First-principles data

Compound  Space group  Case  Theory  Remark  Result  experiment
tetragonal Au₂Pd₂SnSb  I4mm  -  PBEsol  -  formation energy -0.28 eV/atom  -
monoclinic Na₂In₂GeS₆  Cc  -  r2SCAN+rVV10 shifted to the HSE06 gap  -  refractive index n (λ → ∞) 2.15; ε_∞ 4.61; real part of the complex refractive index at 589 nm 2.24; long-wavelength Δn 0.051; birefringence at a wavelength of 589 nm 0.062; V_d 17  -
trigonal Sc₆O  P3̄1m  (0001) facet  r2SCAN  -  surface energy per unit area 1.36 J m⁻²  -
NASICON-type NaZr₂(AsO₄)₃  -  -  r2SCAN  -  compression modulus 83 GPa  -
K4ZnP2S8  P-1  -  r2SCAN+rVV10  -  hole mass along an axis tilted 12° from [110] 3.2 m_e; hole mass along an axis tilted 14° from [11̄0] 4.9 m_e; hole eff. mass (5° from ab-plane normal) 22 m_e  -
orthorhombic Bi₂Se₂S  Immm  -  r2SCAN+rVV10  -  K/G 1.78; longitudinal wave velocity 2.98 km s⁻¹; transverse sound velocity 1.69 km s⁻¹; average speed of sound 1.88 km s⁻¹; θ_Debye 182 K; lower limit of lattice thermal conductivity 0.37 W/(m·K)  -
Ba2RhOF6  Cc  -  r2SCAN  -  net spin moment 0.00 μ_B/atom  -
In3(PO4)2  I-43d  (100) surface, ending in half a plane of O over P, 2 O, 3 In, 2 O, P, 4 O and P, from the bulk band edges  r2SCAN  -  surface EA 3.49 eV  -
monoclinic Li₂Ga₂Se₃S  C2  -  r2SCAN  -  mean atomic volume 22.4 Å³ per atom  -
kesterite Cu2ZnSnSe4  I-4  -  r2SCAN  without LO-TO splitting  ω_max(Γ) 225 cm-1  highest zone-centre phonon 236 cm⁻¹ (powder, Raman)
Ti3P-type La₃Ge  -  (100) facet, outermost layer La, subsurface Ge  r2SCAN  -  mean tensile surface stress (τ_11 + τ_22)/2 0.7 N/m  -
monoclinic Ge₃BrCl₅  C2/m  -  r2SCAN+rVV10  -  Ge 4s PDOS per atom integrated over occupied states 1.9; band center ε_4s − E_VBM of occupied Ge states -6.30 eV; Ge 4p PDOS per atom integrated over occupied states 1.5; Br 4p PDOS per atom integrated over occupied states 5.2; band center ε_4p − E_VBM of occupied Br states -2.68 eV; Cl 3p PDOS per atom integrated over occupied states 5.4  -
trigonal Zn₂Hg₄Se₅Te  P3m1  biaxially strained by +3% in the (101̄0) plane  PBEsol  -  lowest zone-center optical phonon frequency (negative if imaginary) 17.60 cm-1  -
tetragonal Th₅PSe₄  I4/mmm  face: (1 0 5)  r2SCAN+rVV10  -  average surface energy γ_avg of the Wulff particle 0.88 J m⁻²; flatness of the equilibrium crystal habit 1.05; elongation ratio of the Wulff shape 1; ΔE_f (5 nm particle) -1.541 eV/atom; contribution of {105} to the surface area of the equilibrium crystal shape (ECS) 0.0 %  -
tetragonal LaRh₂AsP  P4/nmm  -  r2SCAN  -  La 5d PDOS at E_F (states/eV/La atom) 0.55; La 4f PDOS at E_F (states/eV/La atom) 0.11; Rh 4d PDOS at E_F (states/eV/Rh atom) 0.59; As 4s PDOS at E_F (states/eV/As atom) 0.064; As 4p PDOS at E_F (states/eV/As atom) 0.25; P 3p PDOS at E_F (states/eV/P atom) 0.44  -
monoclinic Li₅SiP₃  Cc  -  r2SCAN  -  mean atomic volume 17.1 Å³ per atom  -
monoclinic Ag₄HgGe₂S₇  Cc  Ge_Hg, optimal growth conditions for forming the defect  r2SCAN with HSE06 band edges  further charges may be stable  formation energy (charge +2, Fermi level at VBM) -0.83 eV; formation energy (charge +1, Fermi level at VBM) -0.09 eV; formation energy (charge 0, Fermi level at VBM) 0.52 eV  -
tetragonal RuCoCu₂  P4/mmm  -  vdW-DF-cx  -  density of states N(E) averaged over approximately E_F ± 0.4 eV 1.220 states/eV per atom; spin polarization near the Fermi level -35.18 %; largest local magnetic moment (spin contribution) 1.715 μ_B  -
tetragonal Ag₂InBO₄  I4̄  -  SevenNet-0 (machine-learned potential)  -  lowest zone-center optical phonon frequency (negative if imaginary) 43.14 cm-1  -
tetragonal BeMnSe₂  I4̄2d  -  r2SCAN  -  electron effective mass m* 4.10 m_e  -
monoclinic Ca₂VAsO₇  Cm  under uniaxial strain of +1% in the [100] direction  HSE06  -  calculated bandgap energy 5.26 eV  -
triclinic RuSi₄P₄  P1  Vac_Ru  HSE06  further charges may be stable  transition level ε(0/−) measured from the VBM 1.24 eV; transition level ε(0/−) measured down from the CBM 1.00 eV; transition level ε(−/2−) measured from the VBM 1.55 eV; transition level ε(−/2−) measured down from the CBM 0.69 eV  -
tetragonal Au₂Sn  I4/mmm  -  r2SCAN  -  L* 87; a* 0.00; b* coordinate in CIELAB colour space 3; C* (CIELAB color) 3  -
B2 CsBr  -  biaxially strained by -0.8% in the (110) plane  G0W0+BSE  -  exciton binding energy (lowest direct state) 0.563 eV; E_opt (first bright exciton) 6.430 eV; BSE refractive index at 589 nm 1.772  unstrained CsBr (Pm-3m): refractive index 1.7 (single crystal, Tl-activated)
TiO2-II  Pbcn  -  r2SCAN  -  largest ω_LO among the polar modes 850 cm-1  -
orthorhombic Sc₃In₂YN₆  Amm2  -  SevenNet-l3i5 (machine-learned potential)  -  compression modulus 170 GPa  -
Tl6Ti2O6S  Pmmn  -  r2SCAN+rVV10  -  maximum acousto-optical figure of merit n⁶p²/(ρv³) for longitudinal sound waves 448.85 10⁻¹⁵ s³/kg; maximum Brillouin figure of merit n⁷p²/(ρv) 2370 10⁻⁹ m² s/kg; orientation-averaged dn/dp 83.67 10⁻³ per GPa; max. stress optical coefficient (SOC) 59.88 per TPa  -
Ta4AlPb  I422  -  r2SCAN  -  density of states N(E) averaged over approximately E_F ± 0.2 eV 0.694 states/eV per atom  -
monoclinic RbNaTl₂I₄  P2/m  -  r2SCAN shifted to the HSE06 gap + SOC  -  refractive index n (λ → ∞) 2.08; ε_∞ 4.32; real part of the complex refractive index at 589 nm 2.20; long-wavelength Δn 0.013; birefringence at a wavelength of 589 nm 0.014; V_d 12  -
tetragonal Ba₄Hf₃O₁₀  I4/mmm  Hf_Ba, Wyckoff position 4e (0, 0, 0.3), at the chemical potential limit most favorable to the defect  r2SCAN with HSE06 band edges  further charges may be stable  formation energy (charge +2, Fermi level at VBM) -4.72 eV; formation energy (charge 0, Fermi level at VBM) 4.34 eV  -
orthorhombic Y₃NbO₇  C222₁  n-type conduction  r2SCAN + SOC  -  S at carrier concentration 1e+18 cm⁻³ and T = 300 K -581 μV/K; S at carrier concentration 1e+19 cm⁻³ and T = 300 K -386 μV/K; S at carrier concentration 1e+20 cm⁻³ and T = 300 K -208 μV/K; S at carrier concentration 1e+21 cm⁻³ and T = 300 K -76 μV/K  -
tetragonal Y₂Ni₄CuSb₃  P4̄m2  -  r2SCAN  -  imaginary dielectric function ε_2 (interband only) at 3 eV 10; imaginary dielectric function ε_2 (interband only) at 5 eV 7.5  -